Simulation summary

We ran BEEF-vdW on AgAl<sub>3</sub> [Cmcm, #63] and found that its average volume per atom is 17.0 Å³ per atom.

In experiments on unstrained YVO4 (I41/amd), the volume is 13.28 Å³/atom (diffraction). When scheelite-type yttrium orthovanadate (under uniaxial strain of -2% in the [001] direction) is calculated with DFT (r2SCAN), the average volume per atom is 11.7 Å³ per atom.

When SrGa4O7 (C2/c) is measured, the volume is 14.11 Å³/atom (diffraction). We ran MACE-MPA-0+D3(BJ) (machine-learned potential) on SrGa4O7 [C2/c] and found that its average volume per atom is 14.5 Å³ per atom.

We ran DFT (r2SCAN) on Sc2Se3 [Immm] and found that its average volume per atom is 24.5 Å³ per atom.

We ran PET-OMat-S (machine-learned potential) on Ga2Al4Sb5P [P3m1] and found that its average volume per atom is 28.5 Å³ per atom.

We ran DFT (r2SCAN) on Ti<sub>6</sub>PdSn<sub>2</sub> [P-62m, #189] and found that its average volume per atom is 18.0 Å³ per atom.

When MgCd<sub>2</sub>ZnTe<sub>4</sub> [R3m, #160] (R3m atomic arrangement with 40% mixed pairs) is calculated with PET-OMat-S (machine-learned potential), the average volume per atom is 34.2 Å³ per atom.

We ran DFT (r2SCAN) on CuMg<sub>3</sub>O<sub>4</sub> [Cmmm, #65] and found that its average volume per atom is 9.4 Å³ per atom.